First-principles data

1. rock-salt ThGe: PBEsol with the coupling to phonons electronic specific heat coefficient γ 1.42 mJ/(mol K²)
2. Cs5SiP3 (space group Pnma): r2SCAN+rVV10 magnetic moment per atom 0.00 μB/atom
3. Be2Os(CN)6 (space group P1, no. 1): r2SCAN+rVV10 volume per atom 12.7 Å³/atom
4. TaI2Br2 (space group Immm, no. 71): optB86b-vdW magnetic moment per atom 0.00 μB/atom
5. Ta5B2P (space group I4/mcm, no. 140): DFT-PBE heat of formation -0.76 eV atom⁻¹
6. Ba2ZrSi2O8 (space group P-3, no. 147): G0W0 from r2SCAN lowest direct r2SCAN+G0W0 bandgap 6.74 eV, difference between the direct and fundamental band gaps (G0W0 from r2SCAN) 0.12 eV
7. YScAlN3 (space group P3m1, no. 156), biaxially strained by -3% in the (0001) plane, cell otherwise fixed: HSEsol calculated direct gap Eg,dir 2.344 eV
8. GaBP2 (space group R3m, no. 160): PBEsol on HSE06 bands+SOC direction-averaged μe at 300 K 486.4 cm²/Vs, electron mobility (⊥ c, 300 K) 451.3 cm²/Vs, 300 K electron mobility along the crystallographic c-axis 556.5 cm²/Vs, electron mobility μe in the loading direction at T = 300 K 451.3 cm²/Vs, mean transverse electron mobility (⊥ to the loading axis, 300 K) 503.9 cm²/Vs, directionally averaged hole mobility at 300 K 566.7 cm²/Vs
9. AlB2-type TiB2 (space group P6/mmm), at 3 GPa: DFT-PBE volume per atom 8.5 Å³/atom; vs experiment: TiB2 (P6/mmm) at ambient pressure: volume 8.55 Å³/atom (diffraction)
10. K2PtP2 (space group Cmcm, no. 63), gap: HSE06, wavelength: 589, thickness: 500: r2SCAN+rVV10 with independent particles and HSE06's gap, where absorption reaches 1 per μm (remark: by direct transitions alone, 0.19 eV above the indirect gap) photon energy at which the absorption coefficient reaches 1 μm⁻¹ 1.36 eV
11. CsGaSbBr7 (space group Cm, no. 8): an optimally tuned hybrid with spin-orbit coupling calculated band-gap energy 4.60 eV
12. Ni2CdIn (space group Fm-3m, no. 225): DFT-r2SCAN volume per atom 14.8 Å³/atom
13. NaCl-type strontium telluride: DFT-PBE harmonic mean of the directional hole effective masses 0.360 m₀
14. Li2HfO3 (space group C2/m): DFT-PBE volume per atom 10.4 Å³/atom
15. mitrofanovite Pt3Te4 (space group R-3m, no. 166): HSE06 with spin-orbit coupling bandgap calculated using HSE06 with SOC 0.00 eV, topologically nontrivial band gap calculated with HSE06 0.00 eV
16. AgScS2 (space group R-3m, no. 166), element: Ag: PBEsol, harmonic lowest non-acoustic phonon frequency at Γ using the PBEsol functional (negative values denote imaginary modes) 45 cm⁻¹, PBEsol wavenumber of the highest mode at q = 0 with no LO-TO correction 289 cm⁻¹, lowest phonon frequency at cell-doubling q-points (PBEsol, negative if imaginary) -44 cm⁻¹, PBEsol frequency of the most unstable phonon mode (negative, or 0 if no mode is unstable) -44 cm⁻¹, upper edge of the PBEsol phonon spectrum 342 cm⁻¹
17. YbAg (space group Cmcm, no. 63): DFT-r2SCAN heat of formation -0.34 eV atom⁻¹
18. cubic cesium hexafluoroaluminate: RPBE calculated maximum bandgap in the neighbourhood of the Fermi energy 6.828 eV, calculated gap between the highest occupied and lowest unoccupied levels 6.828 eV
19. Cs2MnVI6 (space group Fm-3m): r2SCAN+U CBM effective mass 0.27 m₀
20. Y2AgCuCl8 (space group P-4, no. 81): SevenNet-l3i5 (machine-learned potential) G_VRH 5.60 GPa, VRH Young's modulus 13.93 GPa, c11 24.31 GPa, c12 6.73 GPa, c13 5.46 GPa, c33 8.45 GPa
21. Sb4SeS5 (space group P1, no. 1): r2SCAN+rVV10 density ρ 4.45 g/cm3, cohesion energy 3.20 eV atom⁻¹
22. TiOF (space group Pmn21): DFT-r2SCAN volume per atom 11.6 Å³/atom
23. TlBiS3 (space group Pnma, no. 62): r2SCAN+rVV10 magnetic moment per atom 0.00 μB/atom
24. Mn3Ni8Sb5 (space group Pm-3m, no. 221): DFT-r2SCAN density ρ 8.87 g/cm3, E_hull (compound itself excluded from the hull) 243 meV atom⁻¹, cohesion energy 3.77 eV atom⁻¹, density of states at the Fermi level 0.36 per eV per atom
25. niccolite (nickel arsenide): DFT-PBEsol (remark: without LO-TO splitting) maximum zone-center phonon frequency (no LO-TO splitting) 298 cm⁻¹
26. vacancy-ordered double perovskite cesium hexachlorostannate: DFT-PBEsol G_VRH 6.15 GPa, VRH Young's modulus 15.57 GPa, c11 17.32 GPa, c12 7.97 GPa, c44 7.39 GPa, Poisson's ratio νH in the Hill approximation 0.266
27. Ba2S3 (space group Ibam, no. 72): DFT-HSE06 calculated band-gap energy 3.02 eV
28. Bi3O4I (space group P4/mmm, no. 123): DD-r2SCANH with spin-orbit coupling offset of the lowest direct gap above the band gap computed with DD-r²SCANH 0.26 eV
29. CoPdGeSi(001) surface (space group P2_1, no. 4), 14.1 Å thick: DFT-PBEsol calculated band-gap energy 0.00 eV
30. ZrTiO4 (space group P21212): DFT-r2SCAN volume per atom 11.4 Å³/atom
31. NaYVO4 (space group P4/nmm, no. 129): r2SCAN+U magnetic moment per atom 0.00 μB/atom
32. Sr2CaTi3O9 (space group Cmmm), +2% uniaxial strain along [010], other dimensions held: DFT (LDA) E(ε) − E(0) 4.549 meV atom⁻¹, σ_uniaxial (tensile > 0) 6.788 GPa